Calculated properties

According to r²SCAN, Ni$_3$Pt (space group Pnma) has an energy above the convex hull of 32 meV per atom, a cohesive energy (E$_{coh}$) of 4.97 eV atom⁻¹, a Fermi-level density of states of 0.73 per eV per atom, an unenhanced Sommerfeld coefficient γ of 6.88 mJ/(mol K²), a density of 12.81 g/cc and a formation enthalpy with spin-orbit coupling of -0.056 eV atom⁻¹.

According to r²SCAN, ZrRh$_6$Ge$_4$ (space group P-6m2) has an energy above the convex hull of 11 meV per atom, a cohesive energy (E$_{coh}$) of 5.57 eV atom⁻¹, a Fermi-level density of states of 0.37 per eV per atom, an unenhanced Sommerfeld coefficient γ of 9.7 mJ/(mol K²) and a density of 10.02 g/cc.

According to r²SCAN, YRh$_6$Zn$_5$ (space group Immm) has an energy above the convex hull of 22 meV per atom, a cohesive energy (E$_{coh}$) of 4.18 eV atom⁻¹, a Fermi-level density of states of 0.44 per eV per atom, an unenhanced Sommerfeld coefficient γ of 12.5 mJ/(mol K²) and a density of 10 g/cc.

According to r2SCAN+rVV10, ordered Hf$_{0.5}$Ti$_{0.5}$S$_3$ (space group Pm) has a vibrational contribution to the entropy at 50 K of 8.0 J/(mol K), a vibrational contribution to the entropy at 100 K of 29.2 J/(mol K), a vibrational contribution to the entropy at 200 K of 72.4 J/(mol K), a vibrational contribution to the entropy at 298 K of 105.6 J/(mol K), a vibrational contribution to the entropy at 600 K of 170.4 J/(mol K) and a vibrational contribution to the entropy at 1000 K of 220.0 J/(mol K).

At the PBEsol+DMFT level, Co$_2$Ni$_3$Al$_3$ (space group P4/mmm) shows a Sommerfeld coefficient γ of 23.816 mJ/(mol K²).

At the GGA-PBEsol level, Mg$_2$RuH$_6$ (space group Fm-3m) shows a lowest optical-branch frequency at the BZ center (negative for an imaginary mode) of 184.2 cm-1, a directionally averaged linear coefficient of thermal expansion (CTE) at room temperature of 20.92 ppm/°C, a Grüneisen parameter at room temperature of 1.901, a C$_P$(T = 300 K) of 119.16 J/(mol K) and an absolute entropy at 298.15 K of 107.10 J/(mol K).

According to r²SCAN, YZr$_{11}$ (space group P6/mmm) has an energy above the convex hull of 66 meV per atom, a cohesive energy (E$_{coh}$) of 5.49 eV atom⁻¹, a Fermi-level density of states of 1.02 per eV per atom, an unenhanced Sommerfeld coefficient γ of 28.7 mJ/(mol K²) and a density of 6.28 g/cc.

At the r²SCAN level, Ti$_3$PtAl$_2$N (space group Fd-3m) shows an energy above the convex hull of 0.0 meV per atom, a cohesive energy (E$_{coh}$) of 5.75 eV atom⁻¹, a Fermi-level density of states of 0.38 per eV per atom, an unenhanced Sommerfeld coefficient γ of 6.30 mJ/(mol K²), a density of 7.06 g/cc and a formation enthalpy with spin-orbit coupling of -1.226 eV atom⁻¹.

According to r²SCAN, WRhPt6 (space group I4/mmm) has an energy above the convex hull of 37 meV per atom, a cohesive energy (E$_{coh}$) of 6.13 eV atom⁻¹, a Fermi-level density of states of 1.10 per eV per atom, an unenhanced Sommerfeld coefficient γ of 20.64 mJ/(mol K²), a density of 20.02 g/cc and a formation enthalpy with spin-orbit coupling of -0.189 eV atom⁻¹.

According to r²SCAN, LiCmCu$_2$P$_2$ (space group P-3m1) has an energy above the convex hull of 0.0 meV per atom, a cohesive energy (E$_{coh}$) of 4.18 eV atom⁻¹, a Fermi-level density of states of 0.05 per eV per atom, an unenhanced Sommerfeld coefficient γ of 0.13 ×10⁻⁴ k_B/K per atom, a density of 8.02 g/cc and a total magnetic moment of 7 μB per formula unit.

According to PBEsol+DMFT, Nb$_2$Co (space group P-3m1) ((0001) biaxial strain, ε = -2%) has a Sommerfeld coefficient γ of 19.170 mJ/(mol K²).

At the r²SCAN level, Ru (space group Fm-3m) shows a directionally averaged linear coefficient of thermal expansion (CTE) at room temperature of 8.099 ppm/°C, a Grüneisen parameter at room temperature of 2.734, a C$_P$(T = 300 K) of 24.85 J/(mol K) and an absolute entropy at 298.15 K of 32.05 J/(mol K). In the lab, Ru (P63/mmc) shows a linear thermal expansion coefficient of 6.4 10⁻⁶/K (polycrystal, 298 K, CRC Handbook value). In the lab, Ru (close-packed hexagonal, P63/mmc) shows a standard entropy of 6.82 cal/(mol K). In the lab, Ru (cph, P63/mmc) shows a heat capacity of 23.3 J/(mol K) (273 K).